[r²SCANh] Th2Se5 (Pbcn): mean atomic volume = 24.6 A^3/atom; vs lab value: volume = 24.07 Å³/atom (diffraction)
[HSE] Cu4Zr7S16 (R3m), V on Zr's site, site 9b at 0.16 0.84 0.39: (0/-) level relative to the valence band maximum = 0.36 eV, (0/-) level's depth below the conduction band minimum = 0.73 eV
[r²SCAN+rVV10] hexagonal VW3Se8 (P-6m2): logarithmic volume derivative of the magnetic moment = 0.51, B = 34.9 GPa
[r²SCAN+rVV10] Sn5Sb4Te (Immm): shear modulus of elasticity = 28.4 GPa, Young's modulus E = 73.3 GPa, Poisson's ratio = 0.29, mass per unit volume = 6.94 g/cm^3, B = 58.2 GPa, universal elastic anisotropy (AU) = 1.5
[r²SCAN with HSE06's shift] B23.5Al12.2Mg5.7Si2.2O42.4N14.1 glass (remark: a learned potential made the glass): calculated Tauc gap energy ET = 5.184 eV, n at 633 nm = 1.670
[r²SCAN+U] rhombohedral Li2Fe3VO8 (R-3m): electron effective mass = 8.10 m₀
[r²SCAN+rVV10] Al-Mg-O glass (cation ratio Al:Mg = 71:29) (remark: a learned potential made the glass): harmonic phonon specific heat at 500 K = 1.03 J g⁻¹ K⁻¹, harmonic phonon specific heat at 600 K = 1.09 J g⁻¹ K⁻¹
[r²SCAN] wurtzite GeSi: strongest IR peak position = 412 cm^-1, infrared intensity IIR of the strongest IR-active phonon = 2.44 km/mol, total intensity of the IR-active modes = 3.90 km/mol, maximum polar LO phonon wavenumber = 412 cm^-1
[GGA-PBEsol] monoclinic Al4Co (C2/m): unit cell dimension a = 4.359 Å, b = 11.13 Å, unit cell dimension c = 3.019 Å, mass per unit volume = 3.785 g/cm^3, mean nearest-neighbor separation = 2.464 Å, Co–neighbour distance averaged over the 8 closest atoms = 2.475 Å
[r²SCAN+rVV10] monoclinic InHfSbS5 (P21/m): mass per unit volume = 4.95 g/cm^3, ΔE vs. competing phases = 28 meV atom⁻¹, atomization energy per atom = 4.44 eV per atom
[r²SCAN+rVV10] tetragonal LaIrIn2Te (P4/mmm): absorptive part ε2 of the interband dielectric function averaged from 800 to 2500 nm = 3.2
[r²SCAN+U] trigonal RbTlNpBr6 (P-31c): Rb 4p electron count per atom (filled states) = 6.0, mean energy of the filled rubidium 4p states measured from the valence band edge = -9.31 eV, Tl 6s electron count per atom (filled states) = 2.0, mean energy of the filled thallium 6s states measured from the valence band edge = -3.38 eV, Tl 6p electron count per atom (filled states) = 0.7, Np 6d electron count per atom (filled states) = 2.2
[r²SCAN] tetragonal Co4Be3B (P4/mmm): mean atomic volume = 8.2 A^3/atom
[GGA-PBEsol] RhNiSi3Ge (P2/m): energy relative to the Pm ordering = 11.52 meV atom⁻¹
[r²SCAN+U] Ba2Bi2CuMgF14 (C2/c): magnetic moment on the copper atom = 0.80 μB
[r²SCAN+U+rVV10] RbCr2F12 (P1): plasma energy ħω_p = 0.36 eV, rms Fermi velocity ⟨v_F²⟩^(1/2) = 0.35 ×10⁵ m/s, ρ·λ = 142 ×10⁻¹⁶ Ω m², ωp,min = 0.24 eV, maximum plasma frequency = 0.47 eV, resistivity–mean free path product along the best axis = 82.6 ×10⁻¹⁶ Ω m²
[r²SCAN] tetragonal Sc3Mg2Zr (P4/mmm) (remark: metallic, and in good metals electrons carry most of the heat): K/G = 1.70, speed of sound (longitudinal) = 5.61 km s⁻¹, transverse sound velocity = 3.22 km s⁻¹, average acoustic velocity = 3.58 km s⁻¹, Debye temperature TD = 371 K, κ_min = 0.81 W m-1 K-1
[r²SCAN] cubic Rb4NaPu3O12 (Im-3m): total magnetic moment per atom = 0.15 μB per atom
[r²SCAN] hexagonal Sc2NiAl3 (P63/mmc): Sc 3d electron count per atom (filled states) = 1.9, normalized first moment of the occupied Sc 3d projected density of states about EF = -1.69 eV, Ni 3d electron count per atom (filled states) = 8.9, normalized first moment of the occupied Ni 3d projected density of states about EF = -2.16 eV, Al 3p electron count per atom (filled states) = 2.5, normalized first moment of the occupied Al 3p projected density of states about EF = -3.24 eV
[r²SCAN] monoclinic Cd5(BO3)3F (Cm): elastic constant C46 = 4.5 GPa
[optB88-vdW] hexagonal Ca3AuAl3Ge2 (P-62m): density of states within about 0.2 eV of the Fermi energy = 0.160 states/eV per atom
[r²SCAN] ZrFe4P12 (Im-3): CIELAB lightness L* = 73, CIELAB red-green coordinate a* = 0.00, yellowness (b*) = -1, CIE 1976 a,b chroma = 1
[HISS+SOC] NbTa2W3 (Cmm2): calculated energy gap = 0.00 eV
[r²SCAN] tetragonal Y5CSe4 (I4/mmm): worst-axis ρ0λ = 79.4 ×10⁻¹⁶ Ω m²